DFT results

Compound	Symmetry	Method	Remark	Result	lab value
Y7Ir5Te8	Amm2, No. 38	HSE	-	computed direct band gap 0.99 eV	-
Ar2K3F3	Immm, No. 71	r2SCAN+rVV10	-	computed direct band gap 5.98 eV	-
Rb2MoSe4	Pnma, No. 62	HSEsol	-	computed direct band gap 1.58 eV; density 4.24 g/cm³; E_hull (compound itself excluded from the hull) 63 meV atom⁻¹	-
PbBiO2Cl	Cmcm, No. 63	HSE	-	computed direct band gap 3.17 eV; computed band gap including spin-orbit coupling 2.97 eV; density 8.08 g/cm³; E_hull (compound itself excluded from the hull) -51 meV atom⁻¹	optical gap = 2.45 eV (at an unstated temperature, by diffuse reflectance, on a powder), density = 8.16 g/cm³ (perite)
ZnSe2O4	C2, No. 5	r2SCAN+rVV10	-	computed direct band gap 1.91 eV	-
Ni(NH3)2Cl2	Imm2	r2SCAN+rVV10	-	computed direct band gap 2.60 eV	-
ReSi2CN3	R3m, No. 160	HSE	-	computed direct band gap 2.84 eV	-
BaTm2S4	Pnma, No. 62	HSE	4f levels left out	computed direct band gap 2.62 eV	-
Ba2PbHfO6	Fm-3m, No. 225	r²SCAN	-	computed direct band gap 2.88 eV	-
CuMgO2	Cmme	r²SCAN	-	computed direct band gap 0.66 eV	-
BaAgAs	P-6m2, No. 187	HSE	-	computed direct band gap 0.95 eV	-
Ba2PbWO6	I4/m, No. 87	HSE	-	computed direct band gap 3.08 eV	-